First-principles data

In experiments on BaPd2As2 (I4/mmm), the Sommerfeld coefficient is 6.1 mJ/(mol K²) (by heat capacity, on single crystals).
Task: estimate the PBEsol+DMFT result for ThCr2Si2-type BaPd2As2 (at 3 GPa).
Answer: Sommerfeld coefficient 4.920 mJ/(mol K²)

Q: What does DFT (r2SCAN) give for rhombohedral NiAu3As8 in No. 148?
A: The E_hull is 38 meV per atom, the cohesive energy is 3.22 eV per atom, the density of states at the Fermi level is 0.42 per eV per atom, the unrenormalized Sommerfeld coefficient γ_0 is 11.8 mJ/(mol K²), the ρ_calc is 9.05 g/cc and the energy of formation including the spin-orbit interaction is -0.079 eV per atom.